Computed values

compound, space group, case, theory, remark, result, experiment
SrFI on MoTeSe, -, -, r2SCAN+rVV10, -, areal binding energy 12.0 meV Å⁻²; interlayer spacing 3.68 Å; interfacial dipole step ΔV -0.114 eV, -
TlPbTeCl, R3m, -, vdW-DF-cx, -, average volume per atom 33 A^3/atom, -
Ba₂HfNbO₆, Fm-3m, (111) plane strained biaxially by +1%, PBEsol+DMFT, -, theoretical VBM–CBM gap 0.0 eV, -
Cu₂MgSiTeSe₃, Cm, -, DFT (r2SCAN), signs depend on the cell's orientation, electro-optic tensor element r11 -0.86 pm/V; electro-optic tensor element r33 -0.86 pm/V; electro-optic tensor element r21 -0.75 pm/V; electro-optic tensor element r62 -0.74 pm/V, -
TiGaSb, P4/nmm, -, DFT (r2SCAN), -, density of states at the Fermi energy including spin-orbit interaction 0.70 per eV per atom, -
MgBe₂S₃, Cc, "point defect Hᵢ, at the chemical potential limit most favorable to the defect", r2SCAN with HSE06 band edges, -, E_form (EF at midgap) 1.98 eV, -
CsInVBr6, P312, -, r2SCAN+U+rVV10, -, total magnetic moment per atom 0.0 μB per atom, -
Ni₅Pt₃, P4/mmm, -, DFT (r2SCAN), -, shear modulus 94.1 GPa; elastic modulus 248 GPa; Poisson ratio 0.32; ρ 14.6 g/cm3; K 226 GPa; universal elastic anisotropy index 1.0, -
Ba₂SrSnS₄, Imma, -, r2SCAN+rVV10, -, energy above hull (E_hull) 79 meV per atom; cohesive energy of the solid 4.69 eV atom⁻¹; ρ 4.33 g/cm3; formation energy with SOC -1.917 eV atom⁻¹, -
Sr2NiCuSb2, P-6m2, -, PBEsol with spin–orbit coupling, -, temperature coefficient of resistivity at 300 K 0.35 % per K; ρ(77 K) 4.5 μΩ cm; electrical resistivity ρ at 300 K of a 8 nm wire oriented along the most favourable of the three axes 29 μΩ cm; 300 K current-weighted mean free path of conduction electrons 10 nm; Drude relaxation time at 300 K 20 fs; κel at 300 K from the Wiedemann–Franz relation 30 W/(m·K), -
YScGe4, P2/c, -, HISS, -, theoretical VBM–CBM gap 0.0 eV, -
HfFeIr, Imma, -, DFT (r2SCAN), -, formation energy per atom -0.7 eV atom⁻¹, -
PtGeSeS2, C2/m, -, HSE06 with spin–orbit coupling, -, ni(900 K) 1.1e+15 cm⁻³, -
SnGe15Si8, P-42m, -, DFT (r2SCAN), -, formation energy per atom 0.0 eV atom⁻¹, -
tellurium trioxide, Fd-3m, -, r2SCAN+rVV10, -, average volume per atom 16 A^3/atom, TeO3 (R-3c): volume = 11.27 Å³/atom (diffraction)
Si₂Se, Cmcm, -, HSE06 with spin–orbit coupling, -, intrinsic Seebeck coefficient along the a axis at 300 K -68 μV/K; intrinsic Seebeck coefficient along the a axis at 600 K -63 μV/K; intrinsic Seebeck coefficient along the a axis at 900 K -60 μV/K; Seebeck coefficient along b at zero doping and T = 300 K 964 μV/K; Seebeck coefficient along b at zero doping and T = 600 K 583 μV/K; Seebeck coefficient along b at zero doping and T = 900 K 446 μV/K, -
Sr₃Y₂UP₆, C2/m, -, hybrid DFT (HSE06), -, theoretical smallest direct gap 1.44 eV; theoretical electronic band gap Eg with SOC included 1.27 eV; theoretical spin-orbit-corrected direct band-gap energy 1.45 eV, -
Sr₂ZrWO₆, P-1, -, r2SCAN+U, -, mean Bader charge on strontium atoms 1.62 e; mean Bader charge on zirconium atoms 2.61 e; mean Bader charge on tungsten atoms 2.50 e; mean Bader charge on oxygen atoms -1.39 e, -
MgS0.9375Te0.0625/ZnSe on ZnSe(001), -, -, HSE06 with spin–orbit coupling, -, conduction band offset Ec(ZnSe) − Ec(MgS₀.₉₃₇₅Te₀.₀₆₂₅) -0.491 eV; valence band offset Ev(MgS₀.₉₃₇₅Te₀.₀₆₂₅) − Ev(ZnSe) -0.816 eV; theoretical energy gap of MgS₀.₉₃₇₅Te₀.₀₆₂₅ 3.630 eV; theoretical energy gap of ZnSe 2.323 eV, -
Mn₃Pt, Pm-3m, "point defect Ru_Mn, 16.7% Ru doping", DFT (r2SCAN), -, density of states N(E) averaged over approximately EF ± 0.4 eV 0.831 states/eV per atom; spin polarization near the Fermi level 21.46 %; maximum spin magnetic moment on a single atom 3.602 Bohr magnetons, -
YPtZn11, C2/m, -, DFT (r2SCAN), -, position of the reflectivity dip 480 nm; reflectance at the dip minimum 55 %, -
C₆H₁₆Br₄Cu₂N₂, P2₁/c, -, r2SCAN+rVV10, -, mean phonon frequency ⟨ω⟩ for N atoms 797 cm^-1; mean phonon frequency ⟨ω⟩ for H atoms 1706 cm^-1; mean phonon frequency ⟨ω⟩ for Cu atoms 86 cm^-1; mean phonon frequency ⟨ω⟩ for C atoms 829 cm^-1; mean phonon frequency ⟨ω⟩ for Br atoms 97 cm^-1, -
ErS₂, P2₁/c, T = 300 K, DFT (r2SCAN), -, κL 2.6 W/(m·K); lattice thermal conductivity κl in the absence of isotopic disorder 2.6 W/(m·K); lattice thermal conductivity of a polycrystal with 100 nm grains 1.9 W/(m·K); lattice thermal diffusivity (D_lat) 1.4 mm²/s; volumetric specific heat at constant volume 1.94 MJ/(m³ K); anharmonic phonon line width in % of frequency (heat-capacity-weighted average) 2.1, -
AgMnCl₃, R-3, -, r2SCAN+U, -, antiferromagnetic ordering temperature 10 K; magnetic transition temperature from mean-field theory (MFT) 17 K; Weiss constant θ 7.8 K; magnon bandwidth 3.7 meV; fastest spin-wave speed 0.45 km s⁻¹; slowest spin-wave velocity vsw 0.26 km s⁻¹, -